Ruthenium has a first electron affinity of 1.05 eV. The first electron affinity of sodium is 0.55 eV. Magnesium has no positive first electron affinity: its atomic anion is unbound. The first electron affinity of mercury is not positive, as its atom forms no stable anion.